DFT results

[r2SCAN+rVV10] CsMgInBi2 (I-4m2): volume = 36 Å³/atom
[r2SCAN+D4] LiI3 (P-62m): volume = 39 Å³/atom
[r²SCAN] AuTl2 (I4/mcm): volume = 26 Å³/atom [measured: volume 24.60 Å³/atom (diffraction)]
[r²SCAN] ThRhSb (P63mc): volume = 25 Å³/atom
[r²SCAN] CaCuGe (P63/mmc): volume = 21 Å³/atom [measured: CaCuGe (Pna21): volume 19.46 Å³/atom (diffraction)]
[r²SCAN] Mn3PdB4 (Pm): volume = 9 Å³/atom
[r2SCAN+rVV10] K6Au2SiO4 (F-43m): volume = 25 Å³/atom
[r²SCAN] Tm2O2(CN2) (P-3m1): volume = 13 Å³/atom
[LDA] defect chalcopyrite CdGa2Se4: volume = 24 Å³/atom [measured: volume 25.28 Å³/atom (diffraction)]
[PBE] Ta3MoVC5 (R3m), (11-20)-plane biaxial strain: +0.5%: volume = 11 Å³/atom
[r2SCAN+rVV10] Na5O2Cl (I4/mcm): volume = 16 Å³/atom
[revTPSS] β-SiC, (001)-plane biaxial strain: -2.4%: volume = 10 Å³/atom [measured: unstrained SiC (F-43m): volume 10.35 Å³/atom (diffraction)]
[HSEsol] BaAg2Se2 (P-3m1): volume = 26 Å³/atom
[PBE] Li2Ce2Si3 (Cmcm): volume = 19 Å³/atom
[PBEsol] OsO2 (P42/mnm): volume = 11 Å³/atom [measured: volume 10.75 Å³/atom (diffraction)]
[PBE] antifluorite Li2Se (Fm-3m), +1% uniaxial strain along [111]: volume = 18 Å³/atom [measured: unstrained Li2Se (Fm-3m): volume 18.05 Å³/atom (diffraction)]
[PET-OMat-S (machine-learned potential)] ordered CdS0.5Te0.5 (P-4m2), (001)-plane biaxial strain: +0.75%: volume = 31 Å³/atom
[r²SCAN] CsAlF4 (P-62m): volume = 16 Å³/atom [measured: volume 16.12 Å³/atom (diffraction)]
[r2SCAN+rVV10] Si2O3Br2 (Ccc2): volume = 23 Å³/atom
[r²SCAN] Na2Fe3O6 (P-1): volume = 12 Å³/atom
[PBE] wurtzite ZnSe (P63mc): volume = 24 Å³/atom [measured: volume 22.39 Å³/atom (diffraction)]
[PET-MAD-S 1.6+D3(BJ) (machine-learned potential)] PbCdSe2 (P3m1): volume = 33 Å³/atom
[Tersoff (force field)] ordered Ge0.75Si0.25 (P-4m2), +1.5% [001] uniaxial strain: volume = 22 Å³/atom
[SevenNet-l3i5 (machine-learned potential)] TiIn2 (P4/mmm): volume = 25 Å³/atom